Computed values

Q: What does DFT (r2SCAN) give for PdTe in P4$_{2}$/mmc, No. 131?
A: The net magnetic moment is 0.00 μB/atom.

Q: What does r2SCAN shifted to the HSE06 gap give for TiP$_{4}$O$_{12}$ in Pbcn, No. 60?
A: The refractive index at long wavelengths is 1.65, the electronic permittivity is 2.72, the refractive index at 589 nm is 1.68, the birefringence at long wavelengths is 0.078, the birefringence at 589 nm is 0.089 and the Abbe number is 33.

Task: estimate the r2SCAN with HSE06 band edges result for a missing Sn atom ($\mathrm{V_{Sn}}$) in Ca$_{2}$SnO$_{4}$ in Imma, No. 74 (in the growth that favours it most) (remark: further charges may be stable).
Answer: formation energy with Fermi level at valence band top (charge +2) 4.32 eV, formation energy with Fermi level at valence band top (charge +1) 5.20 eV, formation energy with Fermi level at valence band top (charge 0) 6.18 eV, formation energy with Fermi level at valence band top (charge -1) 7.83 eV, formation energy with Fermi level at valence band top (charge -2) 9.60 eV and formation energy with Fermi level at valence band top (charge -3) 11.78 eV

Task: estimate the DFT (r2SCAN) result for CuIn$_{2}$S$_{4}$ in I-4, No. 82.
Answer: formation energy -0.54 eV/atom

Task: estimate the r2SCAN's bands fitted to HSE06's (with spin-orbit coupling) result for PbSnS$_{2}$ in P2$_{1}$/m, No. 11 (temperature: 600, bands: hse06, carriers: holes, doping: 19).
Answer: band gap of the bands used, in HSE06 with spin-orbit coupling 1.08 eV

Q: What does SevenNet-l3i5 (machine-learned potential) give for RbLiI$_{2}$O$_{6}$ in Pm, No. 6?
A: The lowest optical phonon at the zone centre (negative if imaginary) is 36.65 cm⁻¹.

Q: What does r2SCAN+U shifted to the HSE06 gap give for Rb(UO$_{2}$)$_{2}$(C$_{2}$O$_{4}$)$_{2}$(OH)·2H$_{2}$O in P2$_{1}$/m, No. 11?
A: The onset of direct absorption at 1 per μm is 4.44 eV, the computed onset above band gap is 0.01 eV, the onset of direct absorption at 10 per μm is 4.63 eV, the direct absorption at 589 nm is 0.00 per μm and the efficiency of an ideal solar cell 0.5 μm thick by direct absorption is 0.0 %.

Task: estimate the DFT (r2SCAN) result for HfNb$_{5}$ in Cmmm, No. 65 (on the lattice of TaNb5).
Answer: density of states within about 0.2 eV of the Fermi level 1.444 states/eV per atom

Q: What does a hydrogen-like model (on r2SCAN's band mass) give for an In-on-Cd substitution ($\mathrm{In_{Cd}}$) in CdSc$_{2}$S$_{4}$ thiospinel (remark: a hydrogen-like estimate)?
A: The defect's donor level, below the conduction-band bottom is 0.02 eV and the defect's deepest level, from the nearer band edge is 0.02 eV.

Task: estimate the r2SCAN with HSE06 band edges result for a missing Dy atom ($\mathrm{V_{Dy}}$) in Dy$_{3}$AgGeS$_{7}$ in P6$_{3}$, No. 173 (in the growth that favours it most) (remark: further charges may be stable).
Answer: formation energy with Fermi level at valence band top (charge +3) 1.56 eV, formation energy with Fermi level at valence band top (charge +1) 1.85 eV, formation energy with Fermi level at valence band top (charge -1) 3.15 eV, formation energy with Fermi level at valence band top (charge -2) 4.03 eV and formation energy with Fermi level at valence band top (charge -3) 5.15 eV

Task: estimate the DFT (r2SCAN) result for Th6Mn23 in Fm-3m.
Answer: states at the Fermi level per eV per atom of its element (Th 6d) 0.68, states at the Fermi level per eV per atom of its element (Th 5f) 0.18 and states at the Fermi level per eV per atom of its element (Mn 3d) 0.31

Task: estimate the DFT-PBEsol result for YNi3B2 in P6/mmm.
Answer: lowest optical phonon at the zone centre (negative if imaginary) 137.9 cm⁻¹

Q: What does DFT (r2SCAN) give for ScVO$_{4}$ in P2/c, No. 13?
A: The mean phonon frequency (Sc) is 242 cm-1, the mean phonon frequency (V) is 358 cm-1 and the mean phonon frequency (O) is 451 cm-1.

Q: What does DFT (r2SCAN) give for EuGe2-type CaSi$_{2}$?
A: The bulk modulus is 65 GPa.

Q: What does hybrid DFT (HSE06) give for Nb$_{6}$CN$_{2}$ in P-31m, No. 162?
A: The bulk modulus is 280 GPa.

Task: estimate the r2SCAN with HSE06 band edges result for a F-on-O substitution ($\mathrm{F_{O}}$) in CsScMo$_{2}$O$_{8}$ in P-3m1, No. 164 (site 2d at 1/3 2/3 0.06, in the growth that favours it most) (remark: further charges may be stable).
Answer: formation energy with Fermi level at valence band top (charge +1) -2.40 eV and formation energy with Fermi level at valence band top (charge 0) 1.57 eV

As measured, Cs2NaCrF6 (R-3m) has a volume of 16.88 Å³/atom (diffraction).
Q: What does r2SCAN+U give for Cs2NaCrF6 in R-3m?
A: The volume is 17.0 Å³/atom.

Task: estimate the r2SCAN+rVV10 result for Tl$_{3}$UNp$_{2}$S$_{6}$ in C2/m, No. 12.
Answer: effective density of valence states at 300 K 1.8e+20 per cm³, distance to the next valence band of its spin 0.02 eV and distance to the valence top of the other spin 1.74 eV

Q: What does r2SCAN+rVV10 give for Cu2CdGeTe4 in I-42m (at 300 K)?
A: The frequency below which heat is carried (50%) is 28 cm-1 and the frequency below which heat is carried (90%) is 74 cm-1.

Task: estimate the DFT (r2SCAN) result for the (0001) surface of Fe3Ni in R-3m (4.0 Å film).
Answer: work function 3.80 eV

Q: What does DFT (r2SCAN) give for NbV$_{2}$Ru$_{3}$ in Pmma, No. 51?
A: The field gradient Vzz (Nb) is 2.12 ×10²¹ V/m², the field gradient's asymmetry (Nb) is 0.68, the quadrupole coupling size (Nb) is 16.4 MHz, the highest NQR line (Nb) is 2.63 MHz, the field gradient Vzz (V) is -1.00 ×10²¹ V/m² and the field gradient's asymmetry (V) is 0.81.

Task: estimate the DFT (r2SCAN) result for Co$_{5}$Ir in C2/m, No. 12.
Answer: nearest neighbours (Co–Co) 2.38 Å and nearest neighbours (Co–Ir) 2.53 Å

Q: What does hybrid DFT (HSE06) give for Li$_{2}$CuSb in P6$_{3}$/mmc, No. 194?
A: The computed band gap is 0.00 eV.

Q: What does DFT-PBEsol give for SrCaCdAsSb in Cmc2$_{1}$, No. 36 (-2% uniaxial strain along [100])?
A: The lowest optical phonon at the zone centre (negative if imaginary) is 49.85 cm⁻¹.

Q: What does DFT (r2SCAN) give for Ti$_{6}$MoCo$_{5}$ in Immm, No. 71?
A: The mean Bader charge (Ti) is 1.28 e, the mean Bader charge (Mo) is -1.20 e and the mean Bader charge (Co) is -1.30 e.

Q: What does hybrid DFT (HSE06) give for AgAuBr$_{2}$F$_{3}$ in P-1, No. 2?
A: The sizes of the largest moments within atomic spheres (Ag) is 0.42 μB.

Q: What does r2SCAN+rVV10 give for CsHg$_{2}$Br$_{5}$ in P2$_{1}$/m, No. 11?
A: The electron density of states mass is 0.44 m_e, the effective density of conduction states at 300 K is 7.3e+18 per cm³, the distance to the next conduction band is 0.41 eV, the hole mass is 6.1 m_e, the hole density of states mass is 12 m_e and the effective density of valence states at 300 K is 1e+21 per cm³.

Task: estimate the DFT (r2SCAN) result for CaRh2Sb2 in C2/m.
Answer: electrons per atom (filled shells, Rh 4d) 8.6, band centre from the Fermi level (filled shells, Rh 4d) -2.48 eV, electrons per atom (filled shells, Sb 5s) 1.6, band centre from the Fermi level (filled shells, Sb 5s) -10.04 eV, electrons per atom (filled shells, Sb 5p) 3.5 and band centre from the Fermi level (filled shells, Sb 5p) -3.80 eV

Q: What does r2SCAN+U+rVV10 give for Fe(CO$_{3}$)(O$_{2}$) in P1, No. 1?
A: The mean Bader charge (Fe) is 1.91 e, the mean Bader charge (C) is 2.38 e and the mean Bader charge (O) is -0.86 e.

Q: What does DFT (r2SCAN) give for Y2VGa6 in P-3m1?
A: The elastic constant (C11) is 143 GPa, the elastic constant (C12) is 51.0 GPa, the elastic constant (C13) is 61.1 GPa, the elastic constant (C33) is 148 GPa, the elastic constant (C44) is 52.9 GPa and the elastic constant (C14) is 3.7 GPa.

Task: estimate the DFT (r2SCAN) result for MoCu$_{5}$ in P4/mmm, No. 123.
Answer: mean Bader charge (Mo) 0.30 e and mean Bader charge (Cu) -0.06 e

Q: What does DFT (r2SCAN) give for the complex formed by a Ga interstitial and a Ca-on-Ga substitution ($\mathrm{Ga_{i}}$–$\mathrm{Ca_{Ga}}$) in β-Ga$_{2}$O$_{3}$?
A: The transition level above valence band (+2/0) is 3.10 eV.